HfTiAs2 [P-3m1] | r²SCAN | bulk-to-shear modulus ratio 1.69 | v<sub>l</sub> 5.23 km s⁻¹ | transverse sound velocity 3.01 km s⁻¹ | Debye velocity 3.34 km s⁻¹ | Debye temperature T<sub>D</sub> 376 K | glass limit of κ<sub>lat</sub> 0.89 W/mK
CaAuZn<sub>11</sub> [C2/m] | r²SCAN | resistivity × MFP, worst axis 13.6 ×10⁻¹⁶ Ω m²
Cu<sub>2</sub>PdAsSe<sub>4</sub> [I-4] | r²SCAN | stiffness coefficient c<sub>16</sub> 3.3 GPa
LiInZrBr<sub>6</sub> [P-31c] | r2SCAN+rVV10 | main component V<sub>zz</sub> of the EFG tensor at Li 0.00 ×10²¹ V/m² | main component V<sub>zz</sub> of the EFG tensor at In -0.60 ×10²¹ V/m² | EFG asymmetry (In) 0.00 | magnitude of the In quadrupole coupling constant 11.3 MHz | highest pure quadrupole resonance frequency of indium 1.88 MHz | main component V<sub>zz</sub> of the EFG tensor at Zr -0.47 ×10²¹ V/m²
Mn<sub>3</sub>O<sub>2</sub>F<sub>4</sub> [Pmn2<sub>1</sub>] | r2SCAN+U | formation energy -2.54 eV atom⁻¹
UHSeS [R3m] | HSE | theoretical direct gap E<sub>g</sub>^dir 1.90 eV
Ru(10-10)/BaO<sub>2</sub>(001) | r2SCAN+rVV10 | smallest cross-interface atomic separation 1.95 Å | interfacial dipole 0.0419 eV
NdP<sub>5</sub> [P2<sub>1</sub>/m] | r²SCAN | m<sub>e</sub>* (11° from [101]) 0.34 m₀ | m<sub>e</sub>* (7° from [10−1]) 0.48 m₀ | b-axis electron effective mass 1.0 m₀
wurtzite indium(III) antimonide, Zn at the In position, in the growth that favours it most | r2SCAN+rVV10 with HSE06 band edges | formation energy at the VBM for charge state 0 0.29 eV | formation energy at the VBM for charge state -1 0.32 eV
LaHfSbO<sub>6</sub> [P312], at 300 K | r²SCAN | lattice thermal conductivity along the a axis within a single 100 nm grain 4.5 W/mK | b-axis κ<sub>ph</sub> within one 100 nm crystallite 4.5 W/mK | κ<sub>L</sub> along c in a single 100 nm grain 3.4 W/mK
ordered Sr<sub>0.5</sub>Ca<sub>0.5</sub>Ni<sub>2</sub>Sn [P-6m2], Zn at the Sn position, 25% Zn | WC | electronic DOS in a window of about ±0.4 eV centered on the Fermi energy 0.657 states/eV per atom
TaPd<sub>6</sub>Ga [P4/mmm] | r²SCAN (remark: metallic, and in good metals electrons carry most of the heat) | bulk-to-shear modulus ratio 2.31 | v<sub>l</sub> 5.01 km s⁻¹ | transverse sound velocity 2.63 km s⁻¹ | Debye velocity 2.94 km s⁻¹ | Debye temperature T<sub>D</sub> 355 K | glass limit of κ<sub>lat</sub> 0.94 W/mK
RbBiMgTe<sub>3</sub> [P2<sub>1</sub>/m] | r2SCAN+rVV10 | main component V<sub>zz</sub> of the EFG tensor at Rb -0.90 ×10²¹ V/m² | EFG asymmetry (Rb) 0.03 | magnitude of the Rb quadrupole coupling constant 2.90 MHz | highest pure quadrupole resonance frequency of rubidium 1.45 MHz | main component V<sub>zz</sub> of the EFG tensor at Bi -9.64 ×10²¹ V/m² | EFG asymmetry (Bi) 0.03
Ag<sub>5</sub>PTe<sub>6</sub> [C2/m] | r2SCAN+rVV10 | Ag 4d contribution to N(E<sub>F</sub>) in states per eV per Ag atom 0.15 | P 3p contribution to N(E<sub>F</sub>) in states per eV per P atom 0.15 | Te 5s contribution to N(E<sub>F</sub>) in states per eV per Te atom 0.014 | Te 5p contribution to N(E<sub>F</sub>) in states per eV per Te atom 0.70
triclinic bismuth niobate, -1% biaxial strain in the (010) plane | r²SCAN | maximum first-shell bond length around oxygen 2.356 Å | strain perpendicular to the (010) plane 0.739 %
C<sub>4</sub>H<sub>16</sub>CoN<sub>11</sub>O<sub>3</sub> [C2/c] | r2SCAN+rVV10 | volume per atom 8.2 Å³/atom [expt.: volume 8.48 Å³/atom (153 K, diffraction)]
IrAl<sub>6</sub>Si<sub>2</sub> [P-62m] | r²SCAN | resistivity × MFP, worst axis 26.1 ×10⁻¹⁶ Ω m²
spinel zinc gallate [Fd-3m], -1% uniaxial strain along [111] | r²SCAN | volume per atom 10.3 Å³/atom
rubidium lithium molybdate [Cc] | r²SCAN | average Rb Bader charge 0.89 e | average Li Bader charge 0.90 e | average Mo Bader charge 2.70 e | average O Bader charge -1.12 e
ScHf2InC [P4/mmm] | r²SCAN | volume-specific absorption cross-section σ<sub>abs</sub>/V of a small sphere in H₂O (400–700 nm) 7.4 μm²/μm³ | volume-specific absorption cross-section σ<sub>abs</sub>/V of a small sphere in H₂O (700–1350 nm) 3.6 μm²/μm³
MoTlOCl<sub>4</sub> [C2], +3% uniaxial strain along [001] | DFT-LDA | largest atomic spin magnetic moment 0.334 Bohr magnetons
Na2LiMoCl6 [R3] | r2SCAN+U | volume per atom 22.8 Å³/atom
CaNi2RhB [P4/mmm] | r²SCAN | volume per atom 13.1 Å³/atom
tetradymite (Bi<sub>2</sub>Te<sub>2</sub>S), 2p core orbital of sulfur, reference: 2H-TaS2, in space group 194 | r²SCAN | BE relative to the VBM 160.62 eV | binding energy shift ΔE<sub>B</sub> -0.19 eV | initial-state contribution to the binding energy shift 0.05 eV | final-state contribution to the core-level shift -0.24 eV